formula	symmetry	case	theory	remark	result	measured
RbZn2(SeO3)2(OH)	P-1	-	DFT (r2SCAN)	-	band-gap shift per unit pressure -30.6 meV/GPa; calculated band gap volume deformation potential 0.66 eV; calculated volume deformation potential of the minimum direct band gap 0.41 eV; bulk modulus −V(∂P/∂V) 21.4 GPa	-
InSiTe₃	P3̄1m, trigonal	-	Boltzmann equation in r²SCAN+rVV10	-	fraction of the phonon thermal conductivity carried by interband tunneling at 300 K (r2SCAN BTE) 5.27 %; κL,max/κL,min at 300 K (r2SCAN, BTE) 2.75; minimum over directions of the lattice thermal conductivity κl at 300 K from r2SCAN Boltzmann transport 0.90 W/(m·K); r2SCAN Boltzmann-equation mean phonon linewidth relative to frequency at 300 K 2.23 %; mean phonon thermal conductivity κph at 300 K calculated using r2SCAN with van der Waals corrections 1.95 W/(m·K)	InSiTe3 (P-3): thermal conductivity = 0.75 W/(m K) (polycrystal, 95% dense, 295 K, laser flash)
Tl₂HgAuCl₆	C2/m, monoclinic	-	r²SCAN+rVV10	-	thallium electric field gradient (Vzz) -3.07 ×10²¹ V/m²; Tl-site field-gradient asymmetry parameter 0.57	-
TaMoTe4	Pmn21	sheet, 2 layers	DFT-LDA	-	cleaving energy 0.44 J/m^2	-
NiZn4	P213	-	DFT (r2SCAN)	-	D_calc 8.18 g/cm³; ΔE vs. competing phases 22 meV per atom; crystal binding energy relative to isolated atoms 2.26 eV per atom; Fermi-level density of states 0.21 per eV per atom	-
YHfAu₄	P4/mmm, tetragonal	-	DFT (r2SCAN)	-	R(450 nm) 47 %; R(550 nm) 51 %; R(633 nm) 50 %; R(650 nm) 49 %	-
GdCuO3	Pnma	-	r²SCAN and HSE06	-	band center of the strongest IR absorption 399 cm^-1; intensity of the strongest infrared line 444 km/mol; summed IR intensity ΣI_IR 2853 km/mol; largest ωLO among the polar modes 673 cm^-1	-
LiCd2InSe4	I-42m	+1.5% biaxial strain in the (001) plane	hybrid DFT (HSE06)	-	electron effective mass 0.17 mₑ	-
Cu2ZnGeTe4	I-4	-	SevenNet-l3i5 (machine-learned potential)	-	frequency of the lowest Γ-point optical mode (negative values denote imaginary frequencies) 51.16 cm^-1	-
LiYOSe	P4/nmm	-	DFT (r2SCAN)	-	E above hull 23 meV per atom; crystal binding energy relative to isolated atoms 5.42 eV per atom; D_calc 4.68 g/cm³	-
CsNp(PO₄)₂	P3̄, trigonal	temperature: 300 K	DFT (r2SCAN)	-	frequency at 50% cumulative lattice thermal conductivity 38 cm^-1; frequency at 90% cumulative lattice thermal conductivity 309 cm^-1	-
MoCr2Ge	Ama2	-2% biaxial strain in the (010) plane	DFT (r2SCAN)	-	near-Fermi-level density of states (DOS, window half-width ≈ 0.2 eV) 0.637 states/eV per atom; mean biaxial stress (tension positive) -9.917 GPa	-
CsNa₅Au₂	Immm, orthorhombic	-	DFT (r2SCAN)	-	mean atomic volume 33.1 Å³ per atom	-
Rb₂LiVCl₆	C2/m, monoclinic	-	r²SCAN+U	-	elastic stiffness C44 5.9 GPa; elastic stiffness C55 6.7 GPa; elastic stiffness C66 12.7 GPa; elastic stiffness C15 1.1 GPa; elastic stiffness C25 -0.8 GPa; elastic stiffness C35 -0.7 GPa	-
PdC₁₀N₂H₁₀Cl₂	P1̄, triclinic	-	r²SCAN+rVV10	-	band-gap shift per unit pressure -0.4 meV/GPa; calculated band gap volume deformation potential 0.01 eV; calculated volume deformation potential of the minimum direct band gap -0.10 eV; bulk modulus −V(∂P/∂V) 12.7 GPa	-
ScMnRh₂	P4/mmm, tetragonal	-	DFT (r2SCAN)	-	mean atomic volume 15.2 Å³ per atom	-
LaHf₂F₁₁	Ibam, orthorhombic	-	DFT (r2SCAN)	-	clamped-ion permittivity ε∞ computed with the r2SCAN functional 2.29	-
fluoborite (Mg₃(BO₃)F₃)	-	-	DFT (r2SCAN)	-	magnesium electric field gradient (Vzz) 0.82 ×10²¹ V/m²; Mg-site field-gradient asymmetry parameter 0.35; magnitude of the Mg quadrupole coupling constant 3.93 MHz; highest NQR transition frequency for Mg 1.15 MHz; boron electric field gradient (Vzz) 2.84 ×10²¹ V/m²; B-site field-gradient asymmetry parameter 0.00	-
SrIrGaAl3	Pmma	-	DFT (r2SCAN)	-	bulk modulus 71 GPa	-
CdGa₄Sb₄Se	R3m, rhombohedral	-	PET-OMAD-S (machine-learned potential)	without LO-TO splitting	highest-frequency Γ mode without LO–TO splitting 236 cm^-1	-
Pt₆CdAg₃	Pm, monoclinic	biaxial ε∥ = +2.25%, (010) plane	PET-OMAD-S (machine-learned potential)	-	frequency of the lowest Γ-point optical mode (negative values denote imaginary frequencies) 29.34 cm^-1	-
VFe₅Al₂	R3̄m, rhombohedral	-	DFT (r2SCAN)	doubtful: the cell isn't fully relaxed	near-Fermi-level density of states (DOS, window half-width ≈ 0.2 eV) 0.896 states/eV per atom; spin polarization P close to the Fermi level -39.69 %; largest local spin magnetic moment μ_spin 2.628 Bohr magnetons	-
Y₂Si₄N₇	Cm, monoclinic	-	hybrid DFT (HSE06)	-	calculated VBM–CBM gap 1.06 eV	-
orthorhombic antiperovskite Sr₃SiO	-	Si(2p3/2) photoemission peak	hybrid DFT (HSE06)	-	core-level-to-VBM binding energy difference 97.90 eV	-
Zr₃Ti	P6₃/mmc, hexagonal	-	DFT (r2SCAN)	-	real relative permittivity (n² − k²) at 633 nm -2.3; Im(ε) at 633 nm 31	-
amorphous Si₇₉N₁₄H₇ (mass density 2.344 g cm⁻³)	-	-	r²SCAN+rVV10	a learned potential made the glass	amorphous limit of thermal conductivity (Cahill–Pohl) at 300 K 1.1 W/(m·K); high-T Cahill-Watson-Pohl minimum thermal conductivity 1.4 W/(m·K); longitudinal sound velocity 7.71 km/s; transverse acoustic velocity 4.47 km/s	-
NbRhSb	F4̄3m, cubic	-	the RPA on a second structure type (on r²SCAN's orbitals)	-	random phase approximation (RPA) energy difference, ZrBeSi prototype minus this structure 12 meV per atom; absolute RPA energy difference relative to the ZrBeSi-type structure 12 meV per atom	-
C₂₄H₂₇NO₆	P1, triclinic	-	r²SCAN+rVV10	-	electron effective mass 5.30 mₑ	-
SnP₂	Pa3̄, cubic	-	DFT (r2SCAN)	-	real relative permittivity (n² − k²) at 633 nm 20; Im(ε) at 633 nm 17	-
YBi(PO₄)₂	I4̄m2, tetragonal	Pb on the Bi site (Pb_Bi)	hybrid DFT (HSE06)	-	(1+/0) level relative to the valence band maximum 1.26 eV; (1+/0) level's depth below the conduction band minimum 4.99 eV; (0/1−) level relative to the valence band maximum 1.35 eV; (0/1−) level's depth below the conduction band minimum 4.89 eV	-
BaSr₃Co₂Pd₂N₂	Fmmm, orthorhombic	biaxial ε∥ = +1%, (010) plane	DFT (r2SCAN)	-	near-Fermi-level density of states (DOS, window half-width ≈ 0.2 eV) 0.408 states/eV per atom; strain energy 2.540 meV per atom; mean biaxial stress (tension positive) 1.915 GPa	-
Mg2SeS	R3m	-	HSE06+D3	-	calculated direct band gap 3.90 eV; calculated energy gap including spin-orbit interaction 3.76 eV; D_calc 2.82 g/cm³; ΔE vs. competing phases 113 meV per atom	-